formula  symmetry  case  expt.  theory  result
NbRh₃In₂  P4/mmm, #123  -  -  r2SCAN  energy above hull 43 meV/atom; cohesive energy 5.08 eV/atom; states at Fermi level 0.51 per eV per atom; unenhanced Sommerfeld coefficient 7.20 mJ/(mol K²); density 10.78 g/cm³
Re₂O₄Cl₅  P1, #1  -  -  r2SCAN+rVV10  vibrational entropy (50 K) 73 J/(mol K); vibrational entropy (100 K) 151 J/(mol K); vibrational entropy (200 K) 270 J/(mol K); vibrational entropy (298 K) 355 J/(mol K); vibrational entropy (600 K) 525 J/(mol K); vibrational entropy (1000 K) 658 J/(mol K)
CaNiSn₄  Cmcm, #63  -  -  r2SCAN  energy above hull 62 meV/atom; cohesive energy 3.58 eV/atom; states at Fermi level 0.42 per eV per atom; unenhanced Sommerfeld coefficient 5.88 mJ/(mol K²); density 6.63 g/cm³; formation energy with spin-orbit coupling -0.283 eV/atom
AgCuAuI₂Br₂  P-4, #81  superlattice, 2/2 stacking  -  PBEsol+DMFT  electronic heat capacity coefficient γ 18.760 mJ/(mol K²)
Er₆CoBr₁₀  P-1, #2  -  -  r2SCAN+rVV10  isochoric heat capacity (50 K) 207 J/(mol K); isochoric heat capacity (100 K) 335 J/(mol K); isochoric heat capacity (200 K) 398 J/(mol K); isochoric heat capacity (298 K) 411 J/(mol K); isochoric heat capacity (600 K) 422 J/(mol K); isochoric heat capacity (1000 K) 423 J/(mol K)
Sc₃ZrPd₂  P4/mmm, #123  -  -  PBEsol+DMFT  electronic heat capacity coefficient γ 15.606 mJ/(mol K²)
LaAg₂Ga  Amm2, #38  -  -  r2SCAN  energy above hull 68 meV/atom; cohesive energy 3.51 eV/atom; states at Fermi level 0.51 per eV per atom; unenhanced Sommerfeld coefficient 4.80 mJ/(mol K²); density 8.03 g/cm³
Pr2Rh3Ge5  Ibam  -  Sommerfeld coefficient 162 mJ/(mol K²) (roughly, enhanced by low-lying crystal-field excitations, from the heat capacity, on a polycrystal)  r2SCAN  energy above hull 0.0 meV/atom; states at Fermi level 0.42 per eV per atom; unenhanced Sommerfeld coefficient 9.9 mJ/(mol K²); density 8.55 g/cm³; net moment without 4f moments 0.00 μB per formula unit
ScCuGa  Pnma, #62  -  -  r2SCAN  energy above hull 0.0 meV/atom; cohesive energy 4.15 eV/atom; states at Fermi level 0.42 per eV per atom; unenhanced Sommerfeld coefficient 2.94 mJ/(mol K²); density 6.03 g/cm³
ZrIn₂  Cmmm, #65  -  -  r2SCAN  energy above hull 0.0 meV/atom; cohesive energy 3.90 eV/atom; states at Fermi level 0.35 per eV per atom; unenhanced Sommerfeld coefficient 2.52 mJ/(mol K²); density 8.01 g/cm³
HfTi2Bi  P4/mmm  -  -  r2SCAN  energy above hull 63 meV/atom; cohesive energy 4.63 eV/atom; states at Fermi level 0.95 per eV per atom; unenhanced Sommerfeld coefficient 9.00 mJ/(mol K²); density 10.02 g/cm³; formation energy with spin-orbit coupling -0.090 eV/atom
Ba₅Bi₃  P6₃/mcm, #193  -  -  r2SCAN+rVV10  vibrational entropy (50 K) 116.8 J/(mol K); vibrational entropy (100 K) 232.8 J/(mol K); vibrational entropy (200 K) 364.8 J/(mol K); vibrational entropy (298 K) 443.2 J/(mol K); vibrational entropy (600 K) 582.4 J/(mol K); vibrational entropy (1000 K) 684.0 J/(mol K)
ZrTiPd₂  P4/mmm, #123  -  -  PBEsol+DMFT  electronic heat capacity coefficient γ 8.680 mJ/(mol K²)
NbTaW2Si2  Fmm2  -  -  PBEsol+DMFT  electronic heat capacity coefficient γ 11.772 mJ/(mol K²)
MnV₃Cr₃Ru  Pmmm, #47  -  -  PBEsol+DMFT  electronic heat capacity coefficient γ 16.896 mJ/(mol K²)
Pb3ZrTiRuO9  Amm2  +1.2% biaxial strain in the (100) plane  -  PBEsol+DMFT  electronic heat capacity coefficient γ 29.87 mJ/(mol K²)
LaRhCN  P4/nmm, #129  -  -  r2SCAN  energy above hull 63 meV/atom; cohesive energy 6.16 eV/atom; states at Fermi level 0.30 per eV per atom; unenhanced Sommerfeld coefficient 2.84 mJ/(mol K²); density 8.17 g/cm³
AgIn₂  -  -  -  r2SCAN  volume change on forming from the elements -3.84 %; heat of formation -12.63 kJ/mol; energy above competing phases -4.8 kJ/mol
Y₅Bi₂Sb₂  Cmce, #64  -  -  r2SCAN+rVV10  energy above hull 45 meV/atom; cohesive energy 4.71 eV/atom; states at Fermi level 0.52 per eV per atom; unenhanced Sommerfeld coefficient 11.07 mJ/(mol K²); density 7.08 g/cm³; formation energy with spin-orbit coupling -1.101 eV/atom
BaAu11Ga  C2/m  -  -  r2SCAN  energy above hull 19 meV/atom; cohesive energy 3.53 eV/atom; states at Fermi level 0.26 per eV per atom; unenhanced Sommerfeld coefficient 8.1 mJ/(mol K²); density 15.45 g/cm³; formation energy with spin-orbit coupling -0.251 eV/atom
CaLa6Se8  Fm-3m  -  -  r2SCAN+rVV10  energy above hull 21 meV/atom; cohesive energy 5.57 eV/atom; states at Fermi level 0.30 per eV per atom; unenhanced Sommerfeld coefficient 10.5 mJ/(mol K²); density 5.64 g/cm³
Hf₃Ni₂Cu  Cmmm, #65  -  -  r2SCAN  energy above hull 106 meV/atom; cohesive energy 5.67 eV/atom; states at Fermi level 0.89 per eV per atom; unenhanced Sommerfeld coefficient 12.54 mJ/(mol K²); density 12.36 g/cm³; formation energy with spin-orbit coupling -0.294 eV/atom
AcPt₂Si₂  P4/nmm, #129  -  -  r2SCAN  energy above hull 0.0 meV/atom; cohesive energy 5.95 eV/atom; states at Fermi level 0.51 per eV per atom; unenhanced Sommerfeld coefficient 5.95 mJ/(mol K²); density 11.64 g/cm³; formation energy with spin-orbit coupling -1.097 eV/atom
ScPtGaGe  Cmc21  -  -  r2SCAN  energy above hull 67 meV/atom; cohesive energy 4.95 eV/atom; states at Fermi level 0.41 per eV per atom; unenhanced Sommerfeld coefficient 3.84 mJ/(mol K²); density 9.39 g/cm³; formation energy with spin-orbit coupling -0.832 eV/atom
BaCr2As2  I4/mmm  -  -  r2SCAN  vibrational entropy (50 K) 24.5 J/(mol K); vibrational entropy (100 K) 69.5 J/(mol K); vibrational entropy (200 K) 138.5 J/(mol K); vibrational entropy (298 K) 184.5 J/(mol K); vibrational entropy (600 K) 269.5 J/(mol K); vibrational entropy (1000 K) 332.5 J/(mol K)
Ti6PdPt  Pm-3  -  -  r2SCAN  energy above hull 2 meV/atom; cohesive energy 5.25 eV/atom; states at Fermi level 0.79 per eV per atom; unenhanced Sommerfeld coefficient 14.88 mJ/(mol K²); density 7.62 g/cm³; formation energy with spin-orbit coupling -0.520 eV/atom
Rb₃Cu₂FeCl₉  P-3m1, #164  -  -  r2SCAN+U  states at Fermi level 0.14 per eV per atom; unenhanced Sommerfeld coefficient 5.0 mJ/(mol K²); density 3.53 g/cm³
CrFe₁₄Al  P4/mmm, #123  -  -  r2SCAN  energy above hull 20 meV/atom; cohesive energy 4.56 eV/atom; states at Fermi level 0.60 per eV per atom; unenhanced Sommerfeld coefficient 22.7 mJ/(mol K²); density 7.53 g/cm³
Sc2Ti4Zn3N3  C2/c  -  -  r2SCAN  energy above hull 0.0 meV/atom; cohesive energy 5.02 eV/atom; states at Fermi level 0.34 per eV per atom; unenhanced Sommerfeld coefficient 9.7 mJ/(mol K²); density 5.30 g/cm³
BaCo₂Sn₂  I4/mmm, #139  in the BaIr₂Sn₂ lattice  -  PBEsol+DMFT  electronic heat capacity coefficient γ 22.295 mJ/(mol K²)
LiIrTeO₆  P-31c, #163  -  -  r2SCAN  energy above hull 55 meV/atom; cohesive energy 4.24 eV/atom; states at Fermi level 0.19 per eV per atom; unenhanced Sommerfeld coefficient 4.05 mJ/(mol K²); density 6.66 g/cm³; formation energy with spin-orbit coupling -1.127 eV/atom
tetragonal SiS₂  I-42d, #122  -  SiS2 (Ibam): heat capacity 77.5 J/(mol K) (298 K), standard entropy 80 J/(mol K)  r2SCAN  lowest optical phonon at the zone centre (negative if imaginary) 125.1 cm⁻¹; mean linear thermal expansion coefficient at 300 K 8.984 10⁻⁶/K; mean Grüneisen parameter at 300 K 0.512; heat capacity at constant pressure at 300 K 61.05 J/(mol K); entropy at 298.15 K 68.37 J/(mol K)